First-principles data

formula, space group, experiment, functional, spin moment of chromium [μB]
FeSi-type CrSi, -, -, LAK, 2.14
CrF2, P21/c, "ordered moment = 3.96 μB (distorted rutile, for Cr)", revTPSS, 3.05
Cr2GaC, P63/mmc, -, B3LYP, 2.19
kosmochlor (NaCrSi2O6), -, ordered moment = 2.3 μB (for Cr), optB88-vdW, 2.35
spinel ZnCr2Se4, -, "ordered moment = 3.04 μB (for Cr, 1.5 K, powder neutron diffraction)", SCAN, 2.84